Calculated properties

According to PBEsol+DMFT, LuNi3Cu2 in P6/mmm has a calculated energy band gap of 0.00 eV. At the r²SCAN level, a beryllium-for-boron substitution neighboring a boron-on-nitrogen antisite defect in h-BN in P6_3/mmc (remark: B_N–Be_B(+3) may not be converged) shows a metastable (+3/+2) CTL above the VBM of 0.82 eV. According to r²SCAN, orthorhombic La4Ga6O15 in Ima2 (at 300 kelvin) has a phonon frequency at which cumulative κ_lat reaches 50% of the total of 48 1/cm and a phonon frequency at which cumulative κ_lat reaches 90% of the total of 264 1/cm. At the r2SCAN with HSE06 band edges level, an aluminum-for-tin substitution in inverse spinel Mg2SnO4 in Imma (remark: further charges may be stable) shows an unpaired electron number in the q = 0 state of 1 and an unpaired electron number in the q = -1 state of 0.00. At the r²SCAN level, tetragonal LuPaO4 in P4/mmm shows a calculated energy band gap of 2.55 eV. At the r²SCAN level, Sr4In3Si in Pmm2 (remark: metallic, and in good metals electrons carry most of the heat) shows a K/μ of 1.52, a longitudinal speed of sound of 3.74 km s⁻¹, a shear wave velocity of 2.21 km s⁻¹, a mean sound speed of 2.45 km s⁻¹, a θ_Debye of 225 K and a κL,min of 0.43 W m-1 K-1. According to HSE, orthorhombic Y2BiPuO8 in Cmmm has a calculated smallest direct gap of 0.99 eV. At the r2SCAN+rVV10 level, orthorhombic V4SiTe4 in Pbam shows a K/μ of 1.45, a longitudinal speed of sound of 2.98 km s⁻¹, a shear wave velocity of 1.78 km s⁻¹, a mean sound speed of 1.97 km s⁻¹, a θ_Debye of 206 K and a κL,min of 0.45 W m-1 K-1. At the r2SCAN+U level, monoclinic Na2CoGeO4 in Pc (remark: without LO-TO splitting) shows a maximum zone-center phonon frequency (no LO-TO splitting) of 771 1/cm. According to r2SCAN+rVV10, trigonal Fe2AlGe2 in P3m1 has a ρ of 6.66 g cm⁻³, a decomposition energy ΔEd (compound minus competing phases) of 118 meV per atom, a crystal binding energy relative to isolated atoms of 4.36 eV per atom and a density of states at the Fermi level of 0.49 per eV per atom. At the r²SCAN level, orthorhombic MoAl3 in Immm shows a dNN(Al–Al) of 2.69 Å and a dNN(Mo–Al) of 2.69 Å. At the r2SCAN with HSE06 band edges level, O vacancy in K7BaY2B15O30 in R32 (site 18f at 0.01 0.82 0.08, in the growth that favours it most) (remark: further charges may be stable) shows a formation energy for EF in the middle of the band gap of 1.34 eV. At the r²SCAN level, tetragonal Sc2Ni2Rh4B in I4/mmm shows a magnitude of the B quadrupole coupling constant of 0.358 MHz and a highest ν_NQR(B) of 0.179 MHz. According to HSE, trigonal CaZn2F6 in P-31m has a calculated smallest direct gap of 7.54 eV and a bandgap calculated with spin–orbit coupling (SOC) of 7.25 eV. According to r²SCAN, hexagonal TiNbCP in P-6m2 has a DOS at the Fermi level of 0.22 per eV per atom. At the r2SCAN + SOC level, valence-band holes in tetragonal Er2MgGe2 in P4/mbm (remark: The undoped crystal's own electrons and holes change the coefficient by 10 μV/K or more up to 10²¹ per cm³ at 300 K, up to 10²¹ at 600 K and up to 10²¹ at 900 K, and the second set's often at heavier doping and lower temperature too. Those values hang on the overlap, and on giving electrons and holes the same relaxation time. r2SCAN can close a real gap. In the DFT code and without spin-orbit coupling, HSE06 gives these bands no gap) shows a thermopower at 600 K for a doping level of 1e+18 cm⁻³ of 4 μV K⁻¹, a thermopower at 600 K for a doping level of 1e+19 cm⁻³ of 4 μV K⁻¹, a thermopower at 600 K for a doping level of 1e+20 cm⁻³ of 4 μV K⁻¹ and a thermopower at 600 K for a doping level of 1e+21 cm⁻³ of 3 μV K⁻¹. According to r²SCAN, orthorhombic MnCoAl5 in Cmcm has a volume per atom of 14.1 A^3/atom. According to r²SCAN, monoclinic Hf2ZnGe in P2_1/m has a lightness in the CIE L*a*b* color space of 72, an a* value of -2, a CIELAB b* (+ yellow, − blue) of 4 and a chroma C* of 4. According to r²SCAN, LaAuGa in P-6m2 (remark: metallic, and in good metals electrons carry most of the heat) has a K/μ of 2.38, a longitudinal speed of sound of 3.60 km s⁻¹, a shear wave velocity of 1.87 km s⁻¹, a mean sound speed of 2.09 km s⁻¹, a θ_Debye of 217 K and a κL,min of 0.50 W m-1 K-1. According to HSE, B on C's site next to a vacancy of C in C in Fd-3m (remark: B_C–v_C(-3) may not be converged) has a net spin moment at charge -3 of 0 μ_B. According to r²SCAN, BaCoO2 in P3121 has a calculated energy band gap of 0.88 eV. At the r²SCAN level, monoclinic Ag5PSe6 in C2/m shows a formation energy of -0.05 eV per atom. At the r2SCAN+rVV10 level, monoclinic BaP3 in C2/m (at 600 kelvin) shows a lattice contribution to the thermal conductivity parallel to a of 1.4 W m-1 K-1, a κph ∥ b of 1.3 W m-1 K-1 and a lattice part of the thermal conductivity along c of 1.7 W m-1 K-1. According to r2SCAN with HSE06 band edges, F on O's site in CuInW2O8 in C2/c (site 8f at 0.13 0.32 0.1) has a free-to-bound emission linewidth at room temperature (hole capture in charge state 0) of 0.40 eV. At the r²SCAN level, orthorhombic Be2Cd3STe4 in Imm2 (pressure: 2 GPa) shows a volume per atom of 26.5 A^3/atom. According to r²SCAN, Ca4NF5 in Immm has a calculated energy band gap of 2.77 eV. At the r²SCAN level, Pd5In3 on Ge(110) shows a specific interface energy γi of 0.42 J m-2. At the r²SCAN level, monoclinic Ni3Sn4 in C2/m shows a shear elastic modulus of 55 GPa and a tensile modulus of 143 GPa. In experiments on Ni3Sn4 (C2/m), the shear modulus is 45 GPa and the Young's modulus is 133.3 GPa (293 K, static compression test). According to r²SCAN, orthorhombic Sr3Ru2O7 in Ccce has an average on-site harmonic force constant for strontium of 102 N/m, an average on-site harmonic force constant for ruthenium of 449 N/m and an average on-site harmonic force constant for oxygen of 156 N/m. At the r2SCAN+rVV10 with HSE06 band edges level, In on Cd's site in Cd2TeSe in P-4m2 shows a (+1/0) CTL above the VBM of 1.34 eV and a (+1/0) CTL below the CBM of 0.01 eV. At the r2SCAN+rVV10 level, triclinic Te3SeO8 in P-1 shows a vibrational free energy F_vib at T = 50 K of 62 meV per atom, a vibrational free energy F_vib at T = 100 K of 59 meV per atom, a vibrational free energy F_vib at T = 200 K of 47 meV per atom, a vibrational free energy F_vib at T = 298 K of 27 meV per atom, a vibrational free energy F_vib at T = 600 K of -72 meV per atom and a vibrational free energy F_vib at T = 1000 K of -259 meV per atom. According to DD-RSH-CAM, monoclinic C6H5O4N3 in P2_1/c has a calculated DD-RSH-CAM direct–fundamental gap difference Eg,dir − Eg of 0.06 eV.